Simulation summary

1. ordered Ga0.5In0.5Sb (P3m1, #156): PBE volume 33.3 Å³ per atom
2. Ca3Ru2MnO9 (P1, #1): PBE+U volume 12.0 Å³ per atom
3. Ti(SeO3)2 (P21/c): r2SCAN volume 14.1 Å³ per atom [expt.: volume = 13.75 Å³/atom (diffraction)]
4. LiVRe2O6 (R3, #146): r2SCAN+U volume 10.3 Å³ per atom
5. titanium monoaluminide (P-6m2, #187): EAM (force field) volume 17.6 Å³ per atom
6. InAl2BN4 (P-42m), +2% uniaxial strain along [001]: PET-MAD-S 1.6 (machine-learned potential) volume 10.3 Å³ per atom
7. Ag2YBiS4 (R-3m, #166): PBE volume 22.1 Å³ per atom
8. SnZn2O3 (I4/mmm): PBEsol volume 12.2 Å³ per atom
9. Co3Si4O12 (C2/m, #12): r2SCAN volume 11.5 Å³ per atom
10. GaAl2N3 (P3m1, #156): PBE volume 11.2 Å³ per atom
11. Tl3SbS3 (R3m, #160): HSEsol volume 27.4 Å³ per atom
12. Sr3ZrBi5 (P63/mcm, #193): r2SCAN+rVV10 volume 31.7 Å³ per atom